AlMoP2O9 (P4/ncc, Z = 4, diffraction) | measured | cell volume V 674 Å³